{"compound": "a-Ta-Si-Zr-Y-O (cation ratio Ta:Si:Zr:Y = 38:30:22:10)", "method": "r2SCAN+rVV10", "remark": "a learned potential made the glass; this method failed its lab check; its conductivities tend to be low", "harmonic (Allen-Feldman) thermal conductivity at 600 K [W/mK]": 0.819}
{"compound": "cubic HgBa2Ge", "space_group": "Fm-3m", "method": "r²SCAN", "formation energy [eV atom⁻¹]": -0.64}
{"compound": "Y3Pt2Ge4", "space_group": "C2/m", "method": "r²SCAN", "average volume per atom [Å^3/atom]": 20.7}
{"compound": "monoclinic HfMgNa2Te4", "space_group": "P2/m", "method": "r2SCAN+rVV10 shifted to the HSE06 gap", "computed absorption onset energy minus bandgap [eV]": 0.03, "absorption threshold for vertical transitions at α = 10 μm⁻¹ [eV]": 2.21, "α at 589 nm (direct transitions only) [per μm]": 3.3, "maximum theoretical PV efficiency for a 0.5-micrometer-thick absorber (direct absorption only) [%]": 25.4}
{"compound": "Zn3MnSe4", "space_group": "P-43m", "system": "at 600 K", "method": "r²SCAN", "size of cubic forces relative to harmonic forces in per cent for classical thermal motion": 30, "4ph percentage of the scattering rate of heat-carrying modes": 27, "100 × κC/(κP + κC)": 4}
{"compound": "hexagonal Cu2Rh3Ba", "space_group": "P6/mmm", "method": "MACE-MPA-0 (machine-learned potential)", "formation energy [eV atom⁻¹]": -0.03}
{"compound": "orthorhombic Al3Zn2Hf", "space_group": "Cmmm", "method": "r²SCAN", "CIE L*": 82, "a* value": 0.00, "CIE b*": -2, "chroma in the CIE L*a*b* colour space": 2}
{"compound": "trigonal SnVW2S8", "space_group": "P3m1", "method": "r2SCAN+rVV10", "formation energy [eV atom⁻¹]": -0.68}
{"compound": "a-HfO2", "system": "point defect H_O, averaged over sites", "method": "HSE06", "remark": "this method failed its lab check; a learned potential made the glass; only 3 of 6 sites gave a value", "U_eff (q = 0) [eV]": -0.10}
{"compound": "LaPd4Si2", "space_group": "P42/mnm", "method": "r²SCAN", "average volume per atom [Å^3/atom]": 17.0}
{"compound": "tetragonal Ni9FeSb2", "space_group": "P4/mmm", "method": "r²SCAN", "largest on-site spin moment (sphere-integrated) [Bohr magnetons]": 3.25}
{"compound": "hexagonal Ga5NiLu3", "space_group": "P-62m", "method": "r²SCAN", "ρ × λ (worst axis) [×10⁻¹⁶ Ω m²]": 30.0}
{"compound": "SrTa2O6", "space_group": "P-31m", "system": "(11-20) surface, 7.9 Å film", "method": "HSE06", "surface energy γ [J/m^2]": 0.97}
{"compound": "rhombohedral PuNp6N12", "space_group": "R-3", "method": "r²SCAN", "magnetic moment [Bohr magnetons per atom]": 0.74}
{"compound": "YbBiO4", "space_group": "P2/c", "method": "r²SCAN", "magnetic moment [Bohr magnetons per atom]": 0.00}
{"compound": "hexagonal Ga3AgCa3Ge2", "space_group": "P-62m", "method": "r²SCAN", "abs(CQ) for Ge [MHz]": 71.8, "highest nuclear quadrupole resonance frequency of germanium [MHz]": 12.0}
{"compound": "triclinic V3MgO6", "space_group": "P1", "method": "r2SCAN+U", "C24 [GPa]": 42.1, "C25 [GPa]": 24.4, "C26 [GPa]": -38.4, "C34 [GPa]": 37.4, "C35 [GPa]": 19.7, "C36 [GPa]": -14.5}
{"compound": "cubic NpCs2Br6", "space_group": "Fm-3m", "method": "r2SCAN+rVV10 shifted to the HSE06 gap", "absorption threshold for vertical transitions at α = 10 μm⁻¹ [eV]": 4.39, "α at 589 nm (direct transitions only) [per μm]": 0.00, "maximum theoretical PV efficiency for a 0.5-micrometer-thick absorber (direct absorption only) [%]": 0.5}
{"compound": "trigonal Al5ScN6", "space_group": "P31m", "system": "neutral point defect V_Al (site 1 of 2), cell size N_atoms = 36", "method": "optB88-vdW", "total magnetization of the cell [Bohr magnetons]": 3.001, "highest spin moment of any atom [Bohr magnetons]": 0.489}
{"compound": "trigonal Al2B2P3As", "space_group": "P3m1", "system": "(11-20)-oriented surface, 3.5-Å-thick slab", "method": "HSE06", "surface ionization potential (IP) [eV]": 5.84}
{"compound": "tetragonal AgCu7", "space_group": "P4/mmm", "method": "r²SCAN", "Drude plasma frequency in the a direction [eV]": 8.9, "c-axis plasma frequency [eV]": 8.4}
{"compound": "triclinic C8H20Cl2N2O3Pt", "space_group": "P-1", "method": "r2SCAN+rVV10", "electron effective mass m* [m_e]": 3.60}
{"compound": "orthorhombic CuRuY", "space_group": "Imma", "method": "r²SCAN", "C11 [GPa]": 170, "C12 [GPa]": 111, "C13 [GPa]": 114, "C22 [GPa]": 252, "C23 [GPa]": 99.3, "C33 [GPa]": 177}
{"compound": "tetragonal CoSmSb2", "space_group": "P4/nmm", "method": "PBEsol+DMFT", "long-time d-shell moment in the paramagnet (maximum over sites) [Bohr magnetons]": 0.555, "largest instantaneous d-electron local moment [Bohr magnetons]": 1.456}
{"compound": "InSb0.622As0.378", "space_group": "F-43m", "system": "random substitutional alloy", "method": "r2SCAN+rVV10", "ΔH_mix [meV per atom]": 15.3, "regular-solution coefficient of the mixing energy [eV per shared site]": 0.130, "density [g cm⁻³]": 5.67, "excess volume relative to Vegard's law [%]": -0.1}
{"compound": "cubic antiperovskite Na3OCl", "method": "r²SCAN", "rigidity modulus [GPa]": 26, "elastic modulus (E) [GPa]": 63}
{"compound": "tetragonal Pd3Mg2Sc3", "space_group": "P4mm", "system": "spin-orbit: if heavy", "method": "r2SCAN with the coupling to phonons", "r2SCAN electronic specific heat coefficient γ, including any spin-orbit correction [mJ/(mol K²)]": 11.91}
{"compound": "tetragonal CBrN", "space_group": "P4/nmm", "experimental value": "CBrN (Pmmn): highest zone-centre phonon = 2190 cm⁻¹ (polycrystal, 78 K, Raman)", "method": "PET-OMAD-S+D3(BJ) (machine-learned potential)", "remark": "without LO-TO splitting", "highest phonon wavenumber at q = 0 (without LO–TO splitting) [cm-1]": 2207}
{"compound": "monoclinic Cs2C2O4", "space_group": "P2_1/c", "system": "point defect H_i, at the allowed chemical potentials that minimize its formation energy", "method": "r2SCAN with HSE06 band edges", "defect formation energy at the valence band maximum (q = +1) [eV]": -0.81, "defect formation energy at the valence band maximum (q = 0) [eV]": 2.63, "defect formation energy at the valence band maximum (q = -1) [eV]": 5.34}
{"compound": "wolframite-type WMgO4", "system": "(001)-plane biaxial strain: +2%, cell clamped out of plane", "method": "r²SCAN", "minimum optical phonon frequency ω_min at the Γ point (imaginary modes negative) [cm-1]": 87.16}
{"compound": "zinc-blende GaP", "space_group": "F-43m", "system": "Zn_Ga–V_Ga center", "method": "r²SCAN", "remark": "Zn_Ga–v_Ga(-1) can rearrange into a lower defect; the host may rearrange around Zn_Ga–v_Ga(-1); the host may rearrange around Zn_Ga–v_Ga(-2); Zn_Ga–v_Ga can rearrange into a lower defect", "E(-/2-) - E_VBM [eV]": 0.57}
{"compound": "orthorhombic BeTa4B3", "space_group": "Amm2", "method": "r²SCAN", "rigidity modulus [GPa]": 215, "elastic modulus (E) [GPa]": 512}